Simulation summary

According to r2SCAN+D3(BJ), 2Ha-tantalum diselenide (strained +1.12% in shear between [1-100] and [0001]) has a mean distance to the nearest neighbour of 2.590 Å, a shortest distance from Se to its first shell of neighbours of 2.590 Å and a longest distance from Se to its first shell of neighbours of 2.593 Å.
At the r²SCAN level, intermetallic MnAgZn3 (space group #63) shows a log moment slope with log volume of 0.45 and a hydrostatic bulk modulus of 98.3 GPa.
According to HSE06+SOC, GeTe2 (germanium ditelluride) (space group #122) has a undoped conductivity over relaxation time (300 K) of 9.7e-06 ×10¹⁸ per Ω m s, a undoped conductivity over relaxation time (600 K) of 0.0099 ×10¹⁸ per Ω m s and a undoped conductivity over relaxation time (900 K) of 0.14 ×10¹⁸ per Ω m s.
At the PBEsol level, NaGaI4 (sodium gallium iodide) (space group #82) shows an elastic constant C13 of 5.35 GPa, an elastic constant C33 of 5.81 GPa, an elastic constant C44 of 0.96 GPa, a Poisson's ratio (Hill average) of 0.439, a longitudinal speed of sound in a polycrystal of 1.302 km/s and a transverse speed of sound in a polycrystal of 0.430 km/s.
According to PBEsol, Br substituting for O (next to 1 W) in wolframite-type magnesium tungstate (1 out of 16) has a substitution energy of 4.88 eV.
According to r2SCAN+rVV10, the (001) surface of Se2O5 (space group P21/c) (ending in O over O and Se) has an empty surface states below conduction bottom of 0.13 eV and a tensile surface stress averaged over directions of 0.3 N/m.
According to r²SCAN, Zr3BSe2 (space group P63/mmc) has a net moment of 0.00 μB/atom.
According to PBEsol, CaTiF6 (calcium hexafluorotitanate) (space group #225) has a volume of 17.4 Å³/atom. Measurements on CaTiF6 (R-3m) find a volume of 16.99 Å³/atom (diffraction).
According to r2SCAN+rVV10 with HSE06 band edges, CaTiO3(100)/PbS(110) has a valence offset (film less substrate) of -3.07 eV.
At the r²SCAN level, HfZrP2 (hafnium zirconium phosphide) (space group #187) shows a shear modulus of 88.0 GPa, a Young's modulus of 220 GPa, a Poisson ratio of 0.25, a density of 7.51 g/cm³, a hydrostatic bulk modulus of 147 GPa and a universal anisotropy index of 0.61.
According to r2SCAN+rVV10 and r2SCAN, C12H18 (space group #2) has a hole Frohlich coupling of 0.312, a hole polaron binding of 16 meV and a mean longitudinal polar phonon of 49 meV.
According to r2SCAN+rVV10, sulvanite-type Cu3NbTe4 has a bulk modulus of 38 GPa.
According to r²SCAN, intermetallic La2Ag4Zn5 (space group #69) has a field gradient Vzz (La) of 8.64 ×10²¹ V/m², a field gradient's asymmetry (La) of 0.05, a quadrupole coupling size (La) of 43.1 MHz, a highest NQR line (La) of 9.22 MHz, a field gradient Vzz (Ag) of -6.55 ×10²¹ V/m² and a field gradient's asymmetry (Ag) of 0.23.
At the r2SCAN+rVV10 level, AgCuB2S4 (space group #82) shows a volume of 15.0 Å³/atom.
At the r²SCAN level, intermetallic Co4Ni3Ga (space group #139) ((001) biaxial strain, ε = -1%) shows a net moment of 1.09 μB/atom.
According to HSE03, intermetallic GdSnAl3 (space group #107) has a density of states within about 0.2 eV of the Fermi level of 0.506 states/eV per atom, a spin polarisation near the Fermi level of 24.04 % and a largest spin moment on one atom of 7.218 μB.
According to r2SCAN+U, SrCu(TeO3)2 (space group #15) has a sizes of spin moments (with spin-orbit coupling, Cu) of 0.67 μB.
At the r²SCAN level, chalcopyrite CuGaTe2 (space group I-42d) shows a mean linear thermal expansion at 300 K in the full quasi-harmonic approximation by r2SCAN of 11.0 10⁻⁶/K and a share of the positive part of the expansion at 300 K that modes with a negative Grüneisen parameter cancel, by r2SCAN of 6 %. In experiments on CuGaTe2 (I-42d), the linear thermal expansion coefficient is 6.9 10⁻⁶/K (chalcopyrite, 300 K).
At the r²SCAN level, intermetallic La2Pt2Ga (space group #15) shows a volume of 22.8 Å³/atom.
At the LDA level, LiTlTiF6 (lithium thallium titanium fluoride) (space group #149) (remark: doubtful) shows a mean electron mass of 7.71 m_e.
According to r²SCAN, Cd substituting for Cu in MgCu2SnSe4 (space group Pmn21) (1 in 8) has a substitution energy of -0.01 eV.
According to r²SCAN, SmTl (space group Pm-3m) has an electrons per atom (filled shells, Sm 5d) of 2.1, a band centre from the Fermi level (filled shells, Sm 5d) of -1.86 eV, an electrons per atom (filled shells, Tl 6s) of 1.3, a band centre from the Fermi level (filled shells, Tl 6s) of -6.89 eV, an electrons per atom (filled shells, Tl 6p) of 2.1 and a band centre from the Fermi level (filled shells, Tl 6p) of -1.78 eV.
At the r²SCAN level, intermetallic Pd9Au2Sn (space group #123) shows an electrons per atom (filled shells, Sn 5p) of 2.4 and a band centre from the Fermi level (filled shells, Sn 5p) of -4.28 eV.
According to r²SCAN, Ga2Al2PSb2As (space group #25) has a mean electron mass of 0.15 m_e.
At the r2SCAN+U level, BiCr2SbO8 (space group #65) shows an energy of formation of -1.77 eV/atom.
According to r2SCAN+rVV10 with HSE06 band edges, a Ta-on-Cu antisite in Rb2CuTaSe4 (rubidium copper tantalum selenide) (space group #70) (remark: further charges may be stable) has a zero phonon line (electron capture at charge +1) of 1.74 eV, a relaxation energy (electron capture at charge +1) of 0.20 eV, an emission peak if radiative (electron capture at charge +1) of 1.53 eV and an emission width at 300 K (electron capture at charge +1) of 0.24 eV.
According to r²SCAN, CaB4 (calcium tetraboride) (space group #127) has a states at the Fermi level of 0.13 per eV per atom.
According to r2SCAN with HSE06 band edges, F substituting for S in wurtz-stannite Ag2CdSiS4 (site at 0 0.39 0.87, multiplicity 2, Wyckoff letter a) has a zero phonon line (hole capture at charge -1) of 1.31 eV, a relaxation energy (hole capture at charge -1) of 0.32 eV, a mean phonon energy (hole capture at charge -1) of 28 meV, a lower bound on the Huang Rhys factor (hole capture at charge -1) of 11.1, a classical barrier to nonradiative capture (hole capture at charge -1) of 0.79 eV and an emission peak if radiative (hole capture at charge -1) of 1.00 eV.
At the GLLB-SC level, In4Se5S (space group #8) (uniaxial strain ε = -1.2% along [010]) shows a theoretical smallest direct gap of 1.529 eV.
According to r²SCAN, NaBaRh4P4 (sodium barium rhodium phosphide) (space group #65) has a permittivity at 633 nm (ε1) of 4.1 and a permittivity at 633 nm (ε2) of 9.2.
According to HSE06+BSE, hcp argon has a binding energy of the lowest direct exciton of 2.526 eV, an energy of the lowest bright exciton of 7.653 eV and a refractive index at 589 nm with excitons of 1.390. As measured, Ar (solid, Fm-3m) has an exciton binding energy of 2.1 eV (single crystal, n=1 Frenkel exciton) and a refractive index of 1.29 (20 K).
At the PET-OMAD-S+D3(BJ) (machine-learned potential) level, WCl6 (space group R-3) (at 8 GPa) shows a volume of 18.8 Å³/atom. Experiment gives WCl6 (R-3) at ambient pressure a volume of 25.50 Å³/atom (diffraction).